First-principles data

| Crystal | Space group | Case | Method | Remark | Result | experiment |
|---|---|---|---|---|---|---|
| PdPtScTi | F-43m, cubic | - | r²SCAN | - | scandium 3d density of states at the Fermi energy per eV per scandium atom 0.67; titanium 3d density of states at the Fermi energy per eV per titanium atom 2.02; palladium 4d density of states at the Fermi energy per eV per palladium atom 0.32; platinum 5d density of states at the Fermi energy per eV per platinum atom 0.32 | - |
| LaBiV2O8 | I-4m2 | - | r²SCAN | - | elastic constant C11 195 GPa; elastic constant C12 45.5 GPa; elastic constant C13 84.6 GPa; elastic constant C33 289 GPa; elastic constant C44 33.6 GPa; elastic constant C66 7.7 GPa | - |
| NNbO2Sr | I4cm, tetragonal | - | r²SCAN | - | formation energy per atom -2.54 eV/atom | - |
| C5H4Cl2Cu3N3 | P21/m, monoclinic | - | r2SCAN+rVV10 | - | average electron effective mass 3.20 m_0 | - |
| BS4SbSn | P21, monoclinic | - | r2SCAN+rVV10 | - | formation energy per atom -0.46 eV/atom | - |
| lead borophosphate(10-10) slab | P3121, trigonal | top layer O, then O and PbP, from the bulk band edges | HSE | - | surface electron affinity (EA) 3.01 eV | - |
| fluorite-type platinum dialuminide | - | Hg_Al, 1-in-16 replacement | LAK | - | electronic density of states near the Fermi level (within about 0.4 eV) 0.361 states/eV per atom | - |
| AuGaTe2 | I-42d | - | r2SCAN+rVV10 | - | modulus of rigidity (G) 20.9 GPa; Young's modulus of elasticity 55.9 GPa; Poisson coefficient 0.34; crystallographic density D_x 7.32 g/cm³; bulk modulus (K) 56.8 GPa; universal anisotropy index A^U 0.86 | - |
| ScPd2Ga | Fm-3m | - | r2SCAN+rVV10 | - | volume per atom 15.7 Å³ per atom | volume 15.97 Å³/atom (diffraction) |
| N5Zr4 | I4/m, tetragonal | - | r²SCAN | - | computed band-gap energy 0.00 eV | - |
| C54 titanium digermanide | - | - | r²SCAN | - | formation energy per atom -0.39 eV/atom | - |
| Ag4Mg3 | I4/mmm, tetragonal | - | r²SCAN | - | wavelength of the reflectance dip 500 nm; reflectance at the dip 62 % | - |
| Pnnm Pd2B(101)/I41/amd BaCu2O2(100) junction | - | - | r2SCAN+rVV10 | - | minimum interfacial distance 1.99 Å; interface dipole 1.75 eV | - |
| CHfNTi | R3m, rhombohedral | - | r²SCAN | - | 5d orbital population per Hf atom (occupied states) 2.5; barycentre of the filled part of the Hf 5d band referenced to the Fermi energy -4.50 eV; 3d orbital population per Ti atom (occupied states) 2.5; barycentre of the filled part of the Ti 3d band referenced to the Fermi energy -3.68 eV; 2p orbital population per C atom (occupied states) 3.4; barycentre of the filled part of the C 2p band referenced to the Fermi energy -3.70 eV | - |
| GeSeTh | I4/mmm, tetragonal | - | r²SCAN | - | elastic constant C11 167 GPa; elastic constant C12 57.1 GPa; elastic constant C13 61.3 GPa; elastic constant C33 156 GPa; elastic constant C44 56.2 GPa; elastic constant C66 67.7 GPa | - |
| BiGaO2S | P4mm | - | r²SCAN | signs depend on the cell's orientation | NLO coefficient d31 -15.9 pm/V; NLO coefficient d33 5.03 pm/V | - |
| GaMg2O6Pt | R3, rhombohedral | - | HSE | - | electronic density of states near the Fermi level (within about 0.4 eV) 0.312 states/eV per atom | - |
| AlCu7 | Fm-3m, cubic | Va_Cu⁰, 4a site (0, 0, 0), Cu-rich conditions | r²SCAN | - | unrelaxed defect formation energy 1.06 eV; net moment change 0.0 μB | - |
| Si0.68Ca0.16P0.16O1.92 glass | - | - | r2SCAN+rVV10 | a learned potential made the glass | dens. 2.359 g/cm³; Young's modulus of elasticity 56.260 GPa; ⟨CN_cation⟩ 4.296; average bond distance 1.766 Å; ΔE_f -2.917 eV/atom | - |
| Ge4SSe3(110) slab | Pmn21, orthorhombic | top layer GeS, then GeSe, from the bulk band edges | r²SCAN | - | surface electron affinity (EA) 3.81 eV | - |
| Ti3W2 | R-3m, rhombohedral | - | LAK | - | computed band-gap energy 0.00 eV | - |
| HfMoSi4Ti4 | P4/m, tetragonal | - | SCAN | doubtful: it includes the strain energy of another functional's geometry | energy relative to the composition-weighted average of Hf5MoSi4 and Ti5MoSi4 in their P4/m forms 27.05 meV atom⁻¹ | - |
| MoTa7 | R-3m, rhombohedral | - | r²SCAN | - | width of the energy range where the principal components of Re ε differ in sign 0.00 eV; average interband ε₂ between 800 and 2500 nm 38 | - |
| BrCl2Ga | C2/m, monoclinic | - | r2SCAN+D3(BJ) | doubtful | b-axis lattice constant 6.972 Å | - |
| LaTe2Tl | R-3m, rhombohedral | - | r2SCAN+rVV10 | - | volume per atom 37.5 Å³ per atom | - |
| SbSe4SiTl | P21/m, monoclinic | - | r2SCAN+rVV10 | - | formation energy per atom -0.42 eV/atom | - |
| aluminum phosphate | C2, monoclinic | - | r²SCAN | - | elastic constant C11 19.5 GPa; elastic constant C12 5.9 GPa; elastic constant C13 4.6 GPa; elastic constant C22 44.2 GPa; elastic constant C23 -6.0 GPa; elastic constant C33 31.7 GPa | - |
| Ir2AuZn8 | Cmmm | - | r²SCAN | - | C_abs/V of a small sphere in water (400–700 nm) 19 μm²/μm³; C_abs/V of a small sphere in water (700–1350 nm) 4.5 μm²/μm³ | - |
| magnesium indium telluride | P-42m, tetragonal | - | GGA-PBEsol | - | bulk modulus B 27 GPa | - |
| NiSiTe | Pca21 | - | r2SCAN + SOC | The undoped crystal's own electrons and holes change the coefficient by 10 μV/K or more up to 10²¹ per cm³ at 300 K, up to 10²¹ at 600 K and up to 10²¹ at 900 K, and the second set's often at heavier doping and lower temperature too. Those values hang on the overlap, and on giving electrons and holes the same relaxation time. r2SCAN can close a real gap. HSE06 gives these bands no gap | S_undoped(300 K) 40 uV/K; S_undoped(600 K) 65 uV/K; S_undoped(900 K) 65 uV/K | - |
| Cd2Hg2Se5Zn(42-3) slab | C2, monoclinic | - | r2SCAN+rVV10 | - | surface energy 0.42 J/m^2 | - |
| EuPt4B | P6/mmm | - | r²SCAN | - | quadrupole asymmetry parameter for boron 0.00 | - |